Simulation summary

Task: estimate the a learned potential, quasi-harmonic to first order, on a structure that the potential relaxed and DFT didn't result for Ti4Fe3Ga (Im-3m).
Answer: thermal expansion coefficient along the c axis at room temperature from a machine-learned potential 10.0 10⁻⁶/K

In the lab, TiC0.2N0.8 (alloy, Fm-3m) shows a linear thermal expansion coefficient of 9.28 10⁻⁶/K (298 to 1273 K, high-temperature powder XRD).
Q: What does a learned potential, quasi-harmonic to first order, on a structure that the potential relaxed and DFT didn't give for Ti5CN4 (R-3m)?
A: The thermal expansion coefficient along the c axis at room temperature from a machine-learned potential is 6.7 10⁻⁶/K.